We ran r2SCAN on Ba6PtAu5 (Cmmm) and found that its free-carrier plasma frequency is 4.54 eV, its Fermi velocity vF (rms) is 5.76 ×10⁵ m/s, its ρ0 × λ is 14.8 ×10⁻¹⁶ Ω m², its smallest principal plasma frequency is 4.41 eV, its largest principal value of ωp is 4.65 eV and its electrical resistivity times electron mean free path (ρ·λ) for transport along the best axis is 14.1 ×10⁻¹⁶ Ω m².
When Mg3Fe13V8O32 (C2/m) is calculated with r2SCAN, the bulk modulus is 194 GPa.
When rhombohedral titanium(IV) sulfide (TiS₂) (R3̄m) (on the lattice of HfS2) is calculated with r2SCAN+D3(BJ), the calculated lowest direct band-gap energy E_dir is 0.647 eV.
When orthorhombic AlAu₅Cu (Cmcm) is calculated with r2SCAN, the interband imaginary permittivity ε″ at 3 eV is 9.2 and the interband imaginary permittivity ε″ at 5 eV is 4.8.
We ran r2SCAN on Zr3RhAl3Si2 (P-62m) and found that its CIE 1976 lightness is 76, its color coordinate a* is 4, its CIELAB b* is 2 and its chroma C* is 5.
We ran r2SCAN + SOC on monoclinic Bi₂Rh (P2₁/c) (remark: The undoped crystal's own electrons and holes change the coefficient by 10 μV/K or more up to 10²⁰ per cm³ at 300 K, up to 10²¹ at 600 K and up to 10²¹ at 900 K, and the second set's often at heavier doping and lower temperature too. Those values, of which some even have their sign reversed, hang on the overlap, and on giving electrons and holes the same relaxation time. HSE06 gives these bands no gap) and found that its Seebeck coefficient at zero doping and T = 300 K is 18 μV/K, its Seebeck coefficient at zero doping and T = 600 K is 0 μV/K and its Seebeck coefficient at zero doping and T = 900 K is -13 μV/K.
When orthorhombic OsUB₄ (Cmmm) is calculated with r2SCAN, the enthalpy of formation is -0.53 eV atom⁻¹.
When tetragonal Mg₂ScLa₅ (I4/mmm) is calculated with r2SCAN, the mean atomic volume is 32.8 Å^3/atom.
When Gd3CdAlS7 (P63) is calculated with an estimate of Ce³⁺'s light (r2SCAN+U ΔSCF and a learned potential's force constants), the estimated Stokes shift for trivalent cerium is 0.21 eV and the estimated bandwidth of each component of the Ce³⁺ emission doublet at room temperature is 179 meV.
When CaLa2S4 (I-42d) is calculated with r2SCAN (remark: signs depend on the cell's orientation), the nonlinear optical coefficient d14 is 5.14 pm/V.
When the (10-11) surface of MnNi4Ga3 (R-3m) (ending in half a plane of Ga over Ni, Ga, Ni and Mn) is calculated with r2SCAN, the surface energy per unit area is 1.92 J m⁻².
When triclinic IrLi₂Br₂Cl₄ (P1̄) (-1% biaxial strain in the (001) plane) is calculated with r2SCAN+D3(BJ), the calculated band gap is 0.00 eV.
We ran HSE06 on cubic CuGeSb (P2₁3) and found that its min. optical phonon freq. at Γ (imag. as negative) is 29.71 cm^-1.
When cubic cobalt monoxide (Fm3̄m) is calculated with revTPSS, the enthalpy of formation is -0.71 eV atom⁻¹. In the lab, it shows a formation enthalpy of -237.9 kJ/mol.
We ran r2SCAN+rVV10 on C7H6AgN5 (P21/c) and found that its enthalpy of formation is 0.07 eV atom⁻¹.
When orthorhombic Au₄Cu₈Ge (Pmm2) is calculated with r2SCAN, the Ge 4p electron count per atom (filled states) is 3.1 and the occupied Ge 4p band centre relative to EF is -3.30 eV.
We ran r2SCAN + SOC on monoclinic GaCdAgTe₃ (Cm) (remark: The undoped crystal's own electrons and holes change the coefficient by 10 μV/K or more up to 10¹⁹ per cm³ at 600 K and up to 10¹⁹ at 900 K, and the second set's often at heavier doping and lower temperature too. Those values, of which some even have their sign reversed, hang on the gap, and on giving electrons and holes the same relaxation time. r2SCAN usually makes a gap too narrow. HSE06 gives these bands a gap of 0.61 eV) and found that its smallest principal value of intrinsic σ/τ at room temperature is 0.0064 ×10¹⁸ per Ω m s, its smallest principal value of intrinsic σ/τ at 600 K is 0.16 ×10¹⁸ per Ω m s and its smallest principal value of intrinsic σ/τ at 900 K is 0.50 ×10¹⁸ per Ω m s.
We ran r2SCAN on Zr4AuZn3 (Pmm2) and found that its bulk modulus is 118 GPa.
When a native Hg interstitial (Hgᵢ) in orthorhombic ordered Mg₀.₇₅Hg₀.₂₅O (Cmmm) (in equilibrium with the phases into which the crystal would decompose) is calculated with r2SCAN with HSE06 band edges (remark: further charges may be stable), the formation energy in the +2 charge state with the Fermi level at the valence band maximum is 3.67 eV.
When MnPt5Cu4 (Pmma) is calculated with r2SCAN, the Mn-projected spin moment magnitude from a calculation with spin-orbit coupling is 3.96 μ_B.
When orthorhombic Rh₅CrV₂ (Imm2) is calculated with PBEsol, the enthalpy of formation is -0.30 eV atom⁻¹.
When monoclinic C₇H₈S (P2₁) (at 4 GPa) is calculated with optB86b-vdW, the calculated band gap is 3.23 eV.
We ran r2SCAN+rVV10 on P63/mmc MoTe2(0001) on I4/mcm RbN3(100) and found that its W_sep is 0.264 J m⁻², its shortest nearest-neighbor distance across the interface is 3.48 Å and its interface dipole potential is 0.172 eV.
We ran HISS on A15 V₃Ge and found that its mean atomic volume is 13.0 Å^3/atom. As measured, it has a volume of 13.55 Å³/atom (diffraction).